crystal	symmetry	system	theory	remark	result	observed
Ga2BAs2Sb	I-4m2	-	r²SCAN	-	cell volume per atom 21.4 Å3/atom	-
Mg2BeN2	Ibam	-	r²SCAN	-	crystal density 3.11 g/cc; E_coh 4.26 eV per atom	-
CeU2O6	P-1	-	r²SCAN+U	-	crystal density 9.57 g/cc; E_compound − E_competing phases 0 meV/atom	-
SrRuP	P4/nmm	-	r²SCAN	-	lowest principal value of ρe-ph at 300 K from the r2SCAN functional 27.64 μΩ-cm	-
CaZnSn	P-6m2	-	r²SCAN	-	crystal density 4.89 g/cc; E_coh 2.82 eV per atom; DOS at the Fermi level 0.252 per eV per atom	-
NaAu2	Fd-3m	-	r²SCAN	-	net magnetic moment μ 0.00 μB per atom	-
HfFeRu4Ge2	R-3m	-	r²SCAN+rVV10	-	crystal density 11.62 g/cc; E_compound − E_competing phases 14 meV/atom; E_coh 6.28 eV per atom; DOS at the Fermi level 0.24 per eV per atom	-
Ca4MnO5	R-3m	-	r²SCAN	-	heat of formation -2.93 eV per atom	-
LaVBN	P4/nmm	-	PBEsol	-	crystal density 6.462 g/cc; mean nearest-neighbour distance 1.958 Å; cell parameter a 3.629 Å; unit-cell edge length c 8.377 Å; average distance from the V site to its 4 nearest neighbors 2.380 Å	-
LiO4I	I41/a	2D slab, 5-layer-thick film	PBE+D3(BJ)	-	cleavage energy 0.34 J/m^2	-
1T-ZrS2	-	start: r²SCAN	GW (G₀W₀@r²SCAN)	-	theoretical band gap 2.15 eV	band gap = 1.82 eV
CdSe	Cmc21	-	Stillinger-Weber (force field)	-	cell volume per atom 27.7 Å3/atom	CdSe (P63mc): volume = 28.05 Å³/atom (diffraction)
SrZrN2	R-3m	-	PBE	-	crystal density 5.84 g/cc; E_compound − E_competing phases 19 meV/atom; E_coh 5.90 eV per atom	-
YCu2Ge2 (100) surface	I4/mmm	6.0 Å thick layer	PBEsol	-	surface energy γ 1.60 J/m^2	-
VMnFe2Co2	P3m1	-	PBE	-	crystal density 8.00 g/cc; E_compound − E_competing phases 102 meV/atom; E_coh 4.89 eV per atom; DOS at the Fermi level 1.07 per eV per atom	-
Cs2AlBS4	C2	-	r²SCAN+rVV10	without LO-TO splitting	highest phonon wavenumber at q = 0 (without LO–TO splitting) 620 cm^-1	-
Cu3Al (010) surface	P21/m	8.1 Å thick layer	EAM (force field)	-	surface energy γ 1.50 J/m^2	-
ZnCdAl4O8	F-43m	-	PBEsol	-	theoretical band gap 3.20 eV	-
K2Ni3O6(O2)	P-1	-	r²SCAN+U	-	largest atom-resolved magnetic moment 0.94 Bohr magnetons; magnetization 0.00 T; magnitude of the spin polarisation of the Fermi-level density of states 100 %; energy of the lowest non-ferromagnetic order relative to the ferromagnetic state 2 meV per magnetic atom	-
Pt	-	under uniaxial strain of -2.4% in the [110] direction, other dimensions fixed	PBEsol	-	theoretical band gap 0.00 eV	unstrained Pt (Fm-3m): band gap = 0 eV (a metal, no gap)
LaPt2Si	Amm2	-	r²SCAN	-	heat of formation -1.17 eV per atom	-
Zn2CO4	Pnma	-	r²SCAN	-	crystal density 5.24 g/cc; E_compound − E_competing phases 161 meV/atom; E_coh 4.56 eV per atom	-
LaNi3Sn2	P6/mmm	-	r²SCAN	-	largest atom-resolved magnetic moment 0.32 Bohr magnetons; magnetization 0.11 T; magnitude of the spin polarisation of the Fermi-level density of states 14 %; energy of the lowest non-ferromagnetic order relative to the ferromagnetic state 2 meV per magnetic atom	-
Ta3Ni4IrPt2	Pmmn	-	r²SCAN	-	crystal density 16.23 g/cc; E_coh 6.58 eV per atom; DOS at the Fermi level 0.67 per eV per atom	-
YAl2AsSe6	P1	-	r²SCAN+rVV10	-	crystal density 4.22 g/cc; E_compound − E_competing phases 55 meV/atom; E_coh 4.14 eV per atom	-
Li2CaGeO4	I-42m	-	r²SCAN	-	crystal density 3.66 g/cc; E_compound − E_competing phases -15 meV/atom; E_coh 5.01 eV per atom	-
RuNiAl3	I4mm	neutral aluminum monovacancy (V_Al) (next to 2 Al, 4 Ni and 4 Ru), vs. pure elements, 25 atoms/cell	PBE	-	formation energy E_f 2.99 eV	-
ThAl2	Fd-3m	-	r²SCAN	-	crystal density 7.32 g/cc; E_compound − E_competing phases 58 meV/atom; E_coh 4.82 eV per atom; DOS at the Fermi level 0.88 per eV per atom	ThAl2 (AlB2 type, P6/mmm): density = 6.85 g/cm³ (powder, X-ray density)
hexagonal ZnS	-	-	LDA	-	theoretical minimum direct energy gap 2.453 eV	band gap = 3.91 eV (2H, 2 K, gap at Gamma)
InOBr	P4/nmm	-	vdW-DF3-opt2	-	net magnetic moment μ 0.00 μB per atom	-
YRhH3	Cmcm	-	r²SCAN	-	heat of formation -0.70 eV per atom	-
chalcopyrite CaGeN2	-	-	r²SCAN	-	electronic part of the relative permittivity (εel) 5.20	-